Calculated properties

compound & space group & case & method & result & observed \\
\hline
orthorhombic perovskite NaUO$_{3}$ & - & - & r²SCAN+U & shear elastic modulus 58 GPa & - \\
EuTaW$_{4}$B$_{4}$ & P4/m & - & r2SCAN & shear elastic modulus 142 GPa; Young's modulus (Y) 356 GPa & - \\
Pa$_{3}$Ge & Pm-3m & - & r2SCAN & shear elastic modulus 59 GPa; Young's modulus (Y) 152 GPa & - \\
V4C3H2 & R-3m & - & r2SCAN & shear elastic modulus 175 GPa; Young's modulus (Y) 430 GPa & - \\
TlAgO$_{2}$ & R-3m & - & r²SCAN+rVV10 & shear elastic modulus 16 GPa; Young's modulus (Y) 45 GPa & - \\
Li$_{4}$SrEuPb$_{2}$ & R-3m & - & r2SCAN & shear elastic modulus 22.2 GPa; Young's modulus (Y) 54 GPa & - \\
α-Ta$_{2}$C & - & - & r2SCAN & shear elastic modulus 149 GPa; Young's modulus (Y) 377 GPa & - \\
FeBPO$_{4}$(OH)$_{2}$ & P3$_{2}$21 & - & r²SCAN+U & shear elastic modulus 41 GPa; Young's modulus (Y) 108 GPa & - \\
ScNi4Al & F-43m & - & r2SCAN & shear elastic modulus 68.1 GPa; Young's modulus (Y) 181 GPa & - \\
BaO & P63/mmc & - & r2SCAN & shear elastic modulus 15 GPa; Young's modulus (Y) 41 GPa & BaO (Fm-3m): shear modulus 35.4 GPa \\
LiBO$_{2}$ & P2$_{1}$/c & - & r2SCAN & shear elastic modulus 36.7 GPa; Young's modulus (Y) 92 GPa & - \\
rock-salt ScS & Fm-3m & no spin & PBE & shear elastic modulus 53 GPa; Young's modulus (Y) 134 GPa & - \\
TlGaTe$_{2}$ & I4/mcm & - & r²SCAN+rVV10 & shear elastic modulus 17 GPa; Young's modulus (Y) 43 GPa & - \\
CoRuAl$_{2}$ & Fm-3m & - & r2SCAN & shear elastic modulus 128.7 GPa; Young's modulus (Y) 320 GPa & - \\
TiVNi2Si2 & P21/m & - & r2SCAN & shear elastic modulus 108 GPa; Young's modulus (Y) 272 GPa & - \\
LuY2As3 & P-3m1 & - & r2SCAN & shear elastic modulus 60 GPa; Young's modulus (Y) 144 GPa & - \\
Fe$_{2}$As & P4/nmm & - & r2SCAN & shear elastic modulus 34 GPa; Young's modulus (Y) 91 GPa & - \\
Co3Al3Cr2O12 & R3 & - & r²SCAN+U & shear elastic modulus 147.6 GPa; Young's modulus (Y) 368 GPa & - \\
ZrCoGa & P-62m & - & PBE & shear elastic modulus 62.3 GPa; Young's modulus (Y) 164 GPa & - \\
Li$_{2}$Mg$_{2}$Hf$_{4}$Os$_{3}$ & I4/mmm & no spin & r2SCAN & shear elastic modulus 49 GPa; Young's modulus (Y) 118 GPa & - \\
Li$_{3}$FeN$_{2}$ & Ibam & - & r2SCAN & shear elastic modulus 75 GPa; Young's modulus (Y) 178 GPa & - \\
EuMn2As2 & P-3m1 & - & r2SCAN & shear elastic modulus 40.9 GPa; Young's modulus (Y) 99 GPa & - \\
K$_{2}$BiF$_{5}$ & Pnma & - & r²SCAN+rVV10 & shear elastic modulus 20 GPa; Young's modulus (Y) 51 GPa & - \\
NaAlB$_{2}$O$_{5}$ & P2$_{1}$ & - & r2SCAN & shear elastic modulus 22 GPa; Young's modulus (Y) 55 GPa & - \\